Simulation summary

* Y2Mn3FeSi4 in P-4m2, +1.5% shear strain between [001] and [110]: PBEsol+DMFT maximum long-time d-shell magnetic moment in the paramagnetic phase 1.994 μB, maximum equal-time d-shell moment 2.585 μB
* Ba₂NiFe₁₀Sn₂O₂₂ in No. 164: r2SCAN+U electron density-of-states effective mass 4.7 m₀, effective density of states for electrons at T = 300 K 2.5e+20 per cm³, energy of the next same-spin conduction band above the lowest conduction band 0.00 eV, separation between the spin-up and spin-down conduction band minima 0.55 eV, hole mass 2.8 m₀, m_dh* 3.6 m₀
* BaSrScAsO6 in F-43m: MS-B86bl formation energy per atom -2.5 eV/atom
* ErZn₁₂ in No. 139: r2SCAN meta-GGA ε″ (interband, 0.5 eV) 59, ε″ (interband, 0.75 eV) 55, ε″ (interband, 1 eV) 47, ε″ (interband, 1.25 eV) 33, ε″ (interband, 1.5 eV) 31, ε″ (interband, 2 eV) 35
* CdCN₂(101̄0) surface in No. 166, 5.1 Å thick film: HISS calculated minimum direct band gap 0.270 eV
* MnRh₄Ga₅ in No. 123: r2SCAN meta-GGA magnetisation μ_0M 0.24 T, electron spin polarisation at ε_F 4 %
* ordered Hf₂NiAs₀.₇₅P₀.₂₅ in No. 8: MACE-MPA-0 (machine-learned potential) bulk modulus K 146 GPa
* BaNi2P3 in Cmcm: r2SCAN meta-GGA elastic stiffness constant C44 25.6 GPa, elastic stiffness constant C55 64.3 GPa, elastic stiffness constant C66 23.2 GPa
* HfTi3C2As2 in P3m1: r2SCAN meta-GGA colour parameter L* 73, color coordinate a* 1, b* (CIELAB color) 0.00, CIELAB chroma C* 1
* YSc₂S₃ in No. 164: r2SCAN meta-GGA modulus of elasticity in shear 55.3 GPa, modulus of elasticity in tension 141 GPa, Poisson's ratio 0.27, crystal density 4.05 g/cm^3, bulk modulus B 104 GPa, universal anisotropy index A^U 1.8
* Au(111) (Fm3̄m) on Bi₂O₂Se(103) (I4/mmm): r2SCAN+rVV10 shortest film–substrate distance 2.39 angstrom
* NaC3O3 in Fddd: HSE06 hybrid DFT calculated E_g 1.4 eV
* Pd4Au3In in I4/mmm: r2SCAN meta-GGA EPC constant λ 0.08, relative contribution of the three lowest phonon branches to λ 25 %, superconducting critical temperature T_c 0.00 K, anisotropic T_c 0.00 K, renormalized Sommerfeld coefficient γ_0(1 + λ_ep) 3.6 mJ/(K² mol of formula units), N(E_F) for both spins 0.18 per eV per atom
* BiTa₇O₁₉ in No. 188: r2SCAN meta-GGA Bader volume averaged over Bi sites 18.1 Å^3, Bader volume averaged over Ta sites 8.9 Å^3, Bader volume averaged over O sites 13.1 Å^3
* InSbO₃ in No. 148: DD-r2SCANH with spin-orbit coupling calculated E_g 1.8 eV
* Pd₈Al₂B in No. 12: r2SCAN meta-GGA interband ε_2 averaged over 800–2500 nm 39
* La₄Mg₃In in No. 166: r2SCAN meta-GGA (remark: metallic, and in good metals electrons carry most of the heat) B/G ratio 1.76, v_l 3.63 km/s, shear-wave speed c_s 2.07 km/s, average speed of sound 2.30 km/s, T_Debye 217 K, κ_ph,min 0.44 W/m-K
* CuTe(001) (Pmmn) contact to ZnO(101̄0) (P6₃mc): r2SCAN+rVV10 with HSE06 band edges (remark: this method failed a lab check: a barrier's change between two metals on one substrate) Schottky barrier Φ_n 0.793 eV, Schottky barrier Φ_p 1.73 eV
* Mg3PdO2(BO3)2 in C2/m, at 300 K: r2SCAN meta-GGA κ_L 25 W/m-K, lattice thermal conductivity without isotope scattering 26 W/m-K, lattice thermal conductivity at a crystallite size of 100 nm 15 W/m-K, lattice thermal diffusivity 9.0 mm²/s, isochoric heat capacity per unit volume 2.76 MJ/(m³ K), anharmonic linewidth/frequency (heat-capacity-weighted, %) 0.79
* β-CuAlCl₄: r2SCAN+rVV10 calculated E_g 3.1 eV [experimental value: CuAlCl4 (P-42c): optical gap = 4.39 eV (powder, diffuse reflectance)]
* BaAlPbH in No. 156: r2SCAN+rVV10 electron density-of-states effective mass 0.17 m₀, effective density of states for electrons at T = 300 K 1.7e+18 per cm³, gap to the next-higher conduction band 0.80 eV, hole mass 0.19 m₀, m_dh* 0.40 m₀, valence band effective density of states N_v at 300 K 6.4e+18 per cm³
* Zn3BeTe4 in I-42m, carriers: both: a thermal average over PBEsol's bands (fitted to HSE06's, with spin-orbit coupling) conduction-band conductivity mass m*_σ based on HSE06 band energies 0.219 m₀, conductivity effective mass of holes from the HSE06 band structure 0.484 m₀
* BaTa₂O₆(100) surface in No. 51, top layer half a layer of BaO, then O: r2SCAN meta-GGA surface energy per unit area 0.9 J/m²
* MnPS₄ in No. 12, 300 K: r2SCAN+rVV10 median v_g of heat-carrying phonons along the direction of lowest κ 1.7 km/s, median τ of heat-carrying phonons along the direction of lowest κ 66 ps